DFT results

formula; symmetry; system; measured; theory; remark; result
double perovskite ZrMgLa₂O₆; -; -; -; GW (G0W0@r2SCAN); -; "Z(VBM) 0.77; Z(CBM) 0.80"
film of aluminum(111) [Fm3̄m] on thallium(I) oxide (0001) [R3̄m]; -; -; -; r2SCAN+rVV10 with HSE06 band edges; this method failed a lab check: a barrier's change between two metals on one substrate; "n-type SBH -0.0905 eV; p-type SBH 1.05 eV"
In₂RhHf₆; No. 189; -; -; r2SCAN meta-GGA; -; "σ_abs/V for a small spherical nanoparticle in water at λ = 400–700 nm 16 μm²/μm³; σ_abs/V for a small spherical nanoparticle in water at λ = 700–1350 nm 5.8 μm²/μm³"
NaSrAs; F-43m; -; NaSrAs (P-62m): volume 27.04 Å³/atom (diffraction); SCAN+rVV10; -; atomic volume 31 Å3/atom
Pd2AgSn; P4/mmm; -; -; r2SCAN meta-GGA; doubtful; mean Fermi velocity ⟨vF⟩ 7.026 10⁵ m/s
La4Ir2Ag5; P2/m; -; -; r2SCAN meta-GGA; -; "σ_abs/V for a small spherical nanoparticle in water at λ = 400–700 nm 20 μm²/μm³; σ_abs/V for a small spherical nanoparticle in water at λ = 700–1350 nm 5.9 μm²/μm³"
ZnNi₂La₂; No. 71; -; -; r2SCAN meta-GGA; -; "a-axis resistivity at room temperature 56 uOhm cm; electrical resistivity along the b axis at room temperature 82 uOhm cm; ρc(300 K) 120 uOhm cm"
GaIr₂BaGe; No. 107; -; -; r2SCAN meta-GGA; -; "electric field gradient Vzz at Ba -18.0 ×10²¹ V/m²; Ba quadrupolar asymmetry parameter ηQ 0.00; Ba NQCC (absolute value) 102 MHz; max. NQR freq. (Ba) 51.2 MHz; electric field gradient Vzz at Ga 6.03 ×10²¹ V/m²; Ga quadrupolar asymmetry parameter ηQ 0.00"
Na₆IF₁₂; No. 148; -; -; r2SCAN meta-GGA; -; total magnetic moment per atom 0.1 μB per atom
RbHoGeS3; P21/m; -; -; r2SCAN+rVV10; -; "electron effective mass mn* (density of states) 1.7 m0; conduction band effective density of states Nc at room temperature 5.8e+19 per cm³; energy offset of the second conduction band from the first 0.77 eV; hole effective mass 0.99 m0; density-of-states mass md* for holes 4.2 m0; effective DOS Nv (T = 300 K) 2.2e+20 per cm³"
Ti3ZnCo2; P4/mmm; -; -; PET-OMat-S (machine-learned potential); -; atomic volume 14 Å3/atom
monoclinic HfO₂; -; carbon-fluorine pair (C_O–F_O); -; PBE0; "C_O–F_O(+7) has rearranged away from the named sites; C_O–F_O(+7) may not be converged; C_O–F_O(+5) may not be converged"; E(+7/+5) - E_VBM 2.32 eV